DFT (r2SCAN) predicts that β-cristobalite-type GeO2 in I-42d (+2% biaxial strain in the (001) plane) has a strain perpendicular to the (001) plane of -1.830 %.

r2SCAN+U gives Y3VO5(OH)3 in P2_1/m an rms atomic displacement of yttrium per Cartesian direction at 0 K of 0.035 Å, an rms atomic displacement of vanadium per Cartesian direction at 0 K of 0.036 Å, an rms atomic displacement of oxygen per Cartesian direction at 0 K of 0.058 Å and an rms atomic displacement of hydrogen per Cartesian direction at 0 K of 0.143 Å.

PET-MAD-S 1.6 (machine-learned potential) predicts that Cu3Si in P6_3/mmc has a mean atomic volume of 11.6 Å^3/atom.

r2SCAN+rVV10 predicts that a FeNi3(110)/cubic HfO2(110) junction has a minimum interfacial distance of 1.93 Å and an interface dipole potential step ΔV of 1.06 eV.

DFT (r2SCAN) gives ScRuGa3 in Pm-3m an unscreened plasma frequency of 3.6 eV, a ⟨v_F²⟩^(1/2) of 0.57 ×10⁶ m/s, a DOS at EF summed over both spin channels of 0.25 per eV per atom, a total e–ph coupling constant of 0.31, an electron–phonon transport coupling constant λtr of 0.32 and a λtr-weighted median phonon energy of 15 meV.

the study of doping limits (r2SCAN+rVV10, against HSE06's band edges) gives chalcopyrite CdSnP2 in I-42d an n-type doping limit below the conduction band minimum of -0.28 eV and an EF − EV at the p-type doping limit of 0.13 eV.

r2SCAN+U gives InGaVF6 in P312 an rms atomic displacement of indium per Cartesian direction at 0 K of 0.056 Å, an rms atomic displacement of gallium per Cartesian direction at 0 K of 0.044 Å, an rms atomic displacement of vanadium per Cartesian direction at 0 K of 0.047 Å and an rms atomic displacement of fluorine per Cartesian direction at 0 K of 0.068 Å.

r2SCAN+rVV10 predicts that HgRe2O8 in P-3 has an E_form of -1.46 eV atom⁻¹.

DFT (r2SCAN) predicts that the CrSnO4(100) surface in I-4m2 (3.8 Å film) has a largest local spin magnetic moment μ_spin of 1.655 μ_B.

r2SCAN with HSE06 band edges predicts that sodium at the strontium position in Sr2Sn in Pnma (site 4c at 0.15 0.25 0.57, in the growth that favours it most) has a defect formation energy of the 0 charge state for EF at the valence band edge of 0.42 eV and a defect formation energy of the -1 charge state for EF at the valence band edge of 0.44 eV.

DFT (r2SCAN) gives Ba3Sb2P4 in C2/c a density of 4.454 g/cm3, a ⟨dNN⟩ of 2.729 Å, a length of lattice vector a of 13.77 Å, a b lattice parameter of 12.73 Å, a unit cell dimension c of 6.635 Å and a lattice parameter β (conventional cell) of 90.76 degrees.

r2SCAN+U predicts that a random alloy of Ni0.667Mg0.333Ta2O6 in P42/mnm has an energy of mixing of 0.0 meV atom⁻¹, an enthalpic interaction parameter of -0.001 eV per shared site, a total spin moment per atom of 0.00 Bohr magnetons per atom, a density of 8.21 g/cm3 and an excess volume relative to Vegard's law of 0.0 %.

DFT (r2SCAN) gives BaSr2F6 in I4/mmm a u_rms of Ba along c at 298 K of 0.084 Å, a u_rms,⊥c(Ba, 298 K) of 0.086 Å, a u_rms of Sr along c at 298 K of 0.085 Å, a u_rms,⊥c(Sr, 298 K) of 0.085 Å, a u_rms of F along c at 298 K of 0.105 Å and a u_rms,⊥c(F, 298 K) of 0.106 Å.

HISS gives La3Y3InGa2Ge3 in C2 a theoretical band gap of 0.00 eV.

DFT (r2SCAN) predicts that Ba2Ru3O10 in C2/m (at 300 K) has a lattice thermal conductivity along the a axis within a single 100 nm grain of 1.4 W/m·K, a lattice thermal conductivity κL of an individual 100 nm crystallite along the b axis of 1.3 W/m·K and a single-grain lattice thermal conductivity κl (c axis, 100 nm grain) of 1.4 W/m·K.

hybrid DFT (HSE06) predicts that PbO in P4/nmm has a theoretical band gap of 2.60 eV. In the lab, it shows a band gap of 1.92 eV (α-PbO litharge, tetragonal).

DFT (r2SCAN) predicts that FeB2 in R-3m has a mean atomic volume of 7.8 Å^3/atom. In experiments on FeB2 (P6/mmm), the volume is 8.12 Å³/atom (diffraction).

optB88-vdW gives KAg2SbS4 in I-42m a length of lattice vector a of 6.918 Å and a unit cell dimension c of 8.478 Å. Experiment gives it a = 6.886, c = 8.438 Å (crystal structure determination).

DFT (r2SCAN) predicts that Y3CBi in P4/mbm has an average Bader volume of Y of 17.5 Å^3, an average Bader volume of C of 20.0 Å^3 and an average Bader volume of Bi of 46.2 Å^3.

HSE06+D3 predicts that α-MoSi2 in I4/mmm has a C33 of 618 GPa, a C44 of 246 GPa and a C66 of 239 GPa. Measurements on it find a C33 of 514.5 GPa, a C44 of 204.2 GPa and a C66 of 200 GPa (C11b, single crystal, 0 K values).

r2SCAN+U gives Na3FeO3 in P2_1/c a Vzz(Fe) of -6.71 ×10²¹ V/m² and an asymmetry parameter η of the Fe EFG tensor of 0.49.

an optimally tuned hybrid (PBE-based, with a spin-orbit correction) gives Ba3Ti2O7 in Fmm2 a theoretical Eg,dir − Eg,fund (OT hybrid functional) of 0.12 eV.

HSE06 + SOC gives tetragonal CsAuI3 perovskite in I4/mmm a 600 K intrinsic carrier concentration of 7.3e+16 cm⁻³ and a 900 K intrinsic carrier concentration of 1.5e+18 cm⁻³.

r2SCAN with HSE06 band edges gives carbon at the nitrogen position in SrWON2 in P1 (site 1a at 1.0 0.03 0.5) a trap level Et − Ev (0/−) of 0.70 eV and a trap depth Ec − Et (0/−) of 0.71 eV.

revPBE gives tugarinovite (MoO2) an E_form of -1.75 eV atom⁻¹. As measured, it has a formation enthalpy of -588.9 kJ/mol (298 K).

DFT (r2SCAN) predicts that Ba3CaAg4Sn4 in C2 has a theoretical band gap of 0.00 eV.

r2SCAN with HSE06 band edges predicts that O on As's site in ZnSiAsP in Cc has a trap level Et − Ev (+/−) of 1.35 eV and a trap depth Ec − Et (+/−) of 0.46 eV.

hybrid DFT (HSE06) predicts that the (10-12) surface of YMgCuP2 in P3m1 (ending in P over YCu, from the bulk band edges) has a valence band maximum below the vacuum level of 4.35 eV.

SG4 gives Ag2PS3 in Imm2 a lowest zone-center optical phonon frequency (negative if imaginary) of 42.60 cm⁻¹.

r2SCAN+U gives WP4O12 in C2/m a mean atomic volume of 16.8 Å^3/atom.

DD-RSH-CAM gives potassium at the barium position in Ba2GaNbO6 in Fm-3m a trap level Et − Ev (+/0) of 1.00 eV, a trap depth Ec − Et (+/0) of 4.83 eV, a trap level Et − Ev (0/−) of 1.24 eV and a trap depth Ec − Et (0/−) of 4.60 eV.

DFT (r2SCAN) predicts that ZrCoAs in Pnma has a maximum local spin magnetic moment μ_spin within a sphere of 0.47 μ_B, a mean spin splitting ⟨ΔEs⟩ of the filled bands (topmost 1 eV) of 0.035 eV, a mean spin-splitting energy over the first 1 eV of the unoccupied bands of 0.056 eV, a maximum current spin polarization of 17 % and an energy of the lowest competing magnetic order relative to the lowest altermagnetic order of -2.2 meV per magnetic atom.